compound; symmetry; case; experiment; theory; remark; result
Sr2ZnTaO6; C2/m; -; -; r²SCAN; -; "Zn 3d PDOS per atom integrated over occupied states 9.8; centroid of the occupied Zn 3d PDOS (EF = 0) -4.81 eV; Ta 5d PDOS per atom integrated over occupied states 2.4; centroid of the occupied Ta 5d PDOS (EF = 0) -3.48 eV; O 2p PDOS per atom integrated over occupied states 5.1; centroid of the occupied O 2p PDOS (EF = 0) -2.00 eV"
CsICl2; No. 166; -; -; r2SCAN+rVV10; -; "I quadrupolar coupling magnitude 2994 MHz; max. NQR freq. (I) 898 MHz; chlorine electric field gradient (Vzz) 21.0 ×10²¹ V/m²; asymmetry parameter of the electric field gradient at Cl 0.00; Cl quadrupolar coupling magnitude 41.5 MHz; max. NQR freq. (Cl) 20.8 MHz"
Al2ZnSe4; No. 111; -; Al2ZnSe4 (I-4): volume = 23.58 Å³/atom (diffraction); HSE06; -; V/N 24 Å³/atom
AuSrBa2; No. 59; -; -; r²SCAN; -; ΔEf -0.4 eV/atom
SmCuGa3; I4mm; -; -; r²SCAN; metallic, and in good metals electrons carry most of the heat; "Pugh's ratio B/G 1.95; longitudinal sound velocity vL 4.49 km s⁻¹; transverse sound velocity 2.48 km s⁻¹; average speed of sound 2.76 km s⁻¹; characteristic Debye temperature Θ 314 K; κL,min 0.77 W/(m·K)"
Bi3S4; R-3m; -1.6% biaxial strain in the (0001) plane; -; r2SCAN+D3(BJ); -; ε⊥ (normal to the (0001) plane) 2.363 %
Y3RuRh2; Cmmm; -; -; r²SCAN; -; DOS(EF) 0.35 per eV per atom
Cu3Ge; No. 44; -; -; r²SCAN; -; V/N 12 Å³/atom
CdHg4SSe4; No. 44; -; -; HSE06; -; calculated Eg^dir 0.187 eV
Ga12Ir6Ba; No. 166; -; -; r²SCAN; -; "Re(ε) at 633 nm 7.9; ε2 at 633 nm 16"
FeTa2; No. 139; -; -; r²SCAN; -; "volume-specific absorption cross-section σ_abs/V of a small sphere in H₂O (400–700 nm) 10 μm²/μm³; volume-specific absorption cross-section σ_abs/V of a small sphere in H₂O (700–1350 nm) 3.5 μm²/μm³"
TaSi3C4; No. 38; under 3 GPa; -; PBEsol; -; V/N 11 Å³/atom
Al5Ni4Co; No. 123; -; -; r²SCAN; -; "T_ord (mean field) 184 K; ΘCW 184 K"
NiB4O7; Cmcm; at 600 K; -; r2SCAN+U; -; "cubic anharmonic force as a percentage of the harmonic force at classical thermal displacements 14; percentage contribution of four-phonon processes to the scattering of heat-carrying phonons 6; 100 × κC/(κP + κC) 8"
pyrochlore Y2Hf2O7; Fd-3m; holes; -; r2SCAN with spin–orbit coupling; -; "Seebeck coefficient (1e+18 cm⁻³ doping, 600 K) 745 μV K⁻¹; Seebeck coefficient (1e+19 cm⁻³ doping, 600 K) 547 μV K⁻¹; Seebeck coefficient (1e+20 cm⁻³ doping, 600 K) 353 μV K⁻¹; Seebeck coefficient (1e+21 cm⁻³ doping, 600 K) 180 μV K⁻¹"
BiGa2In4; No. 65; -; -; r²SCAN; -; "Re(ε) at 633 nm -34; ε2 at 633 nm 33"
RuSbO4; No. 109; -; -; r²SCAN; -; "ruthenium electric field gradient (Vzz) -12.4 ×10²¹ V/m²; asymmetry parameter of the electric field gradient at Ru 0.69; Ru quadrupolar coupling magnitude 138 MHz; max. NQR freq. (Ru) 38.3 MHz; antimony electric field gradient (Vzz) -6.21 ×10²¹ V/m²; asymmetry parameter of the electric field gradient at Sb 0.02"
Sc5Si2Sb; Fmmm; -; -; HISS; -; density of states N(E) averaged over approximately EF ± 0.4 eV 0.827 states/eV per atom
BiLi5O; No. 67; -; -; r²SCAN; -; V/N 15 Å³/atom
Zr4CP2N; No. 164; -; -; r²SCAN; -; "N quadrupolar coupling magnitude 0.039 MHz; max. NQR freq. (N) 0.029 MHz"
α-Bi2O3; -; element: O, temperature: 1200, vacancies: 2; -; PET-MAD corrected by r2SCAN+U, by classical dynamics; -; "log10 of the O tracer diffusion coefficient (or its upper bound) at 1200 K with 2% O vacancies, from MD with a DFT-corrected potential -6.80 cm²/s; base-10 logarithm of the oxygen ion conductivity (or its upper limit) at 1200 K with 2% vacancies on the oxygen sublattice from molecular dynamics using a DFT-corrected interatomic potential -1.36 S/cm; activation energy for O diffusion with 2% O vacancies from MD with a DFT-corrected potential 1.01 eV"
CH4N8O4; No. 7; -; -; r2SCAN+rVV10; -; "C 2p PDOS per atom integrated over occupied states 2.0; carbon 2p band centre (filled states only, valence band top at zero) -6.78 eV; H 1s PDOS per atom integrated over occupied states 0.5; hydrogen 1s band centre (filled states only, valence band top at zero) -8.27 eV; O 2p PDOS per atom integrated over occupied states 4.4; oxygen 2p band centre (filled states only, valence band top at zero) -2.91 eV"
GaAg2BS4; No. 82; calculated at 300 K; -; r²SCAN; -; "single-grain lattice thermal conductivity κl (a axis, 100 nm grain) 0.90 W/(m·K); b-axis lattice thermal conductivity of a single 100 nm grain 0.90 W/(m·K); c-axis lattice thermal conductivity of a single 100 nm grain 0.68 W/(m·K)"
C4H5BrN2O; P-1; -; -; r2SCAN+D3(BJ); -; hole eff. mass (directional harmonic avg.) 3.207 mₑ